Simulation summary

According to DFT-r2SCAN, monoclinic RuP6S2 in C2/m, no. 12 has a formation energy of -0.29 eV/atom.

According to PET-OMat, harmonic (on a structure that the potential relaxed and DFT didn't), tetragonal TaH in P4/nmm, no. 129 (element: H) has a lowest zone-center optical phonon frequency (MLIP, imaginary shown as negative) of 141 cm^-1, a highest zone-centre mode wavenumber from an ML force field neglecting LO/TO splitting of 1255 cm^-1, a minimum phonon frequency over cell-doubling q-points with a machine-learned interatomic potential (negative values denote imaginary frequencies) of 78 cm^-1, a most negative phonon frequency (MLIP, 0 if no imaginary modes) of 0 cm^-1, an upper limit of the phonon spectrum predicted by an ML potential of 1280 cm^-1 and an average vibrational frequency calculated with a machine-learned force field of 658 cm^-1.

At the DFT-r2SCAN level, cubic AlPO4 in I-43m, no. 217 shows a theoretical energy gap of 6.27 eV. When AlPO4 (phase not stated) is measured, the optical gap is 8.1 eV.

At the DFT-r2SCAN level, hexagonal NbC in P63/mmc, no. 194 shows a V/N of 11.2 Å³/atom. When NbC (Fm-3m) is measured, the volume is 11.16 Å³/atom (diffraction).

At the DFT-PBEsol level, ε-HfH2 shows a Debye temperature (elastic) of 283.7 K.

According to DFT-PBE, the (100) facet of orthorhombic VTa in Cmmm, no. 65 (9.6 Å thick film) has a mean nearest-neighbor separation of 2.634 Å, a slab thickness between the outermost nuclei of 7.812 Å and a shortest interatomic contact of 2.558 Å.

At the DFT-r2SCAN level, Na6Ru3O10 in C2 (remark: the magnetic order is undecided) shows a maximum local magnetic moment of 1.43 μB, a μ_0M_s of 0.00 T and an E(lowest non-FM order) − E(FM) of -80 meV per magnetic atom.

According to DFT-r2SCAN, orthorhombic SnBiAgS3 in Pmn21, no. 31 has a mass density of 5.35 g cm⁻³.